{"compound": "tetragonal Y2AuIn", "space_group": "P4/mmm", "method": "r2SCAN+rVV10+SOC", "mean atomic volume [Å³/atom]": 24.4}
{"compound": "orthorhombic YCu4Ga", "space_group": "Cmmm", "method": "DFT-PBEsol", "mean atomic volume [Å³/atom]": 14.7}
{"compound": "rhombohedral Zr2Te3", "space_group": "R-3c", "method": "r2SCAN+rVV10", "mean atomic volume [Å³/atom]": 29.4}
{"compound": "tetragonal Ti3TaNi12", "space_group": "P4/mmm", "method": "DFT-r2SCAN", "mean atomic volume [Å³/atom]": 11.6}
{"compound": "cubic CuAl2O4", "space_group": "Fd-3m", "method": "DFT-PBEsol", "mean atomic volume [Å³/atom]": 9.4, "experiment": "volume 9.40 Å³/atom (diffraction)"}
{"compound": "cubic La3Cu3As4", "space_group": "I-43d", "method": "DFT-r2SCAN", "mean atomic volume [Å³/atom]": 21.0}
{"compound": "orthorhombic Bi2SeS2", "space_group": "Pnma", "method": "r2SCAN+rVV10", "mean atomic volume [Å³/atom]": 26.6}
{"compound": "TiCo2Al2", "space_group": "I4/mmm", "system": "at 2 GPa", "method": "MACE-MPA-0 (machine-learned potential)", "remark": "doubtful: it relaxed to a cell whose proportions differ from the given one's by over 8%", "mean atomic volume [Å³/atom]": 13.3}
{"compound": "orthorhombic LaLu3Se4F4", "space_group": "Imm2", "method": "DFT-HSE06", "mean atomic volume [Å³/atom]": 22.5}
{"compound": "tetragonal MgVCo4Ga2", "space_group": "P4/mmm", "method": "DFT-r2SCAN", "mean atomic volume [Å³/atom]": 11.9}
{"compound": "Li4VBr6F", "space_group": "Cm", "method": "r2SCAN+U+rVV10", "mean atomic volume [Å³/atom]": 23.3}
{"compound": "rhombohedral Li2HfMoO6", "space_group": "R3", "method": "r2SCANh", "mean atomic volume [Å³/atom]": 10.5}
{"compound": "orthorhombic La3Pt", "space_group": "Pnma", "method": "DFT-r2SCAN", "mean atomic volume [Å³/atom]": 32.2}
{"compound": "HgInPSe", "space_group": "R3m", "method": "DFT-r2SCAN", "mean atomic volume [Å³/atom]": 27.4}
{"compound": "GaAl4Sb5", "space_group": "R3m", "method": "r2SCAN+rVV10", "mean atomic volume [Å³/atom]": 29.1}
{"compound": "monoclinic GeNb2Se6", "space_group": "C2/m", "method": "r2SCAN+rVV10", "mean atomic volume [Å³/atom]": 23.0}
{"compound": "monoclinic Zr2NiGe", "space_group": "P21/m", "method": "DFT-PBEsol", "mean atomic volume [Å³/atom]": 17.4}
{"compound": "tetragonal ScZrN2", "space_group": "P4/mmm", "system": "uniaxial strain ε = -0.5% along [110]", "method": "optPBE-vdW", "mean atomic volume [Å³/atom]": 11.8}
{"compound": "trigonal In3SI7", "space_group": "P3m1", "method": "r2SCAN+rVV10", "mean atomic volume [Å³/atom]": 35.7}
{"compound": "Mg6SO3Se2", "space_group": "P1", "system": "+3% biaxial strain in the (100) plane", "method": "DFT-r2SCAN", "mean atomic volume [Å³/atom]": 18.0}
{"compound": "monoclinic ordered Mg0.5Zn1.5Rh", "space_group": "P21/m", "method": "DFT-r2SCAN", "mean atomic volume [Å³/atom]": 14.1}
{"compound": "trigonal SrVTeO6", "space_group": "P312", "method": "DFT-r2SCAN", "mean atomic volume [Å³/atom]": 13.7}
{"compound": "cubic La6FePb2", "space_group": "Fm-3m", "method": "DFT-r2SCAN", "mean atomic volume [Å³/atom]": 31.6}
{"compound": "triclinic Y4FeGa", "space_group": "P-1", "method": "DFT-r2SCAN", "mean atomic volume [Å³/atom]": 26.3}
{"compound": "orthorhombic ordered WIn0.5Ga0.5O4", "space_group": "Imm2", "method": "DFT-PBEsol", "mean atomic volume [Å³/atom]": 11.3}
{"compound": "AgCu2HS2O10", "space_group": "C2/m", "method": "DFT-r2SCAN", "mean atomic volume [Å³/atom]": 11.1}
{"compound": "trigonal ordered Ga0.75Al0.25Se0.625S0.375", "space_group": "P3m1", "system": "biaxially strained by -1.5% in the (0001) plane", "method": "HSE06+D3", "mean atomic volume [Å³/atom]": 23.4}
{"compound": "monoclinic ordered Ba1.5Sr0.5Ag2Se3", "space_group": "Cm", "system": "biaxially strained by -1% in the (100) plane", "method": "DFT-r2SCAN", "mean atomic volume [Å³/atom]": 27.6}
{"compound": "trigonal RbCdIrCl6", "space_group": "P312", "method": "MACE-MPA-0+D3(BJ) (machine-learned potential)", "mean atomic volume [Å³/atom]": 29.5}
{"compound": "tetragonal Rh5GaAs", "space_group": "P4/mmm", "method": "DFT-r2SCAN", "mean atomic volume [Å³/atom]": 14.6}
{"compound": "hexagonal Ti4ZnSiN2", "space_group": "P-6m2", "method": "DFT-r2SCAN", "mean atomic volume [Å³/atom]": 12.6}
{"compound": "cubic BaCa3Cu", "space_group": "Pm-3m", "method": "DFT-r2SCAN", "mean atomic volume [Å³/atom]": 40.0}